Within r2SCAN, Hf2AlC MAX phase in #194 is found to have a volume of 16.5 Å³ per atom.

Y2MnRh4Ge3 in #115 was studied in r2SCAN, where its volume equals 17.5 Å³ per atom.

Within r2SCAN, Pt2Si3 in #116 is found to have a volume of 15.5 Å³ per atom.

Within MS2, Hf2RuPd in #225 is found to have a volume of 17.2 Å³ per atom.

Within r2SCAN, KGeNbO5 in #14 is found to have a volume of 13.8 Å³ per atom.

ordered Mg0.25Zn0.75Se0.5Te0.5 in #6 was studied in r2SCAN, where its volume equals 26.6 Å³ per atom.

Within MEAM (force field), Ca (calcium) in #139 (remark: doubtful) is found to have a volume of 43.0 Å³ per atom. As measured, Ca (Fm-3m) has a volume of 43.63 Å³/atom (299 K, diffraction).

Within PBE0, Rb2ZnSnTe4 in #121 is found to have a volume of 36.3 Å³ per atom.

CaPdF4 in #14 was studied in r2SCAN, where its volume equals 13.6 Å³ per atom.

Cu2CdGeSe2S2 in Fmm2 was studied in r2SCAN, where its volume equals 21.4 Å³ per atom.

SrSn3Te4 in #123 was studied in r2SCAN+rVV10, where its volume equals 33.2 Å³ per atom.

CaSc2GaO in #123 was studied in r2SCAN, where its volume equals 17.8 Å³ per atom.

Within r2SCAN, Sr2Pd3InAs4 in #115 is found to have a volume of 21.2 Å³ per atom.

Within r2SCAN, La2CoN2 in I4/mmm is found to have a volume of 17.2 Å³ per atom.

Ti5Mo3 in #123 (-0.75% uniaxial strain along [001]) was studied in EAM (force field), where its volume equals 16.7 Å³ per atom.

Zn2SnO4 in I41/amd (at 9 GPa) was studied in r2SCAN+D3(BJ)-ATM, where its volume equals 10.0 Å³ per atom.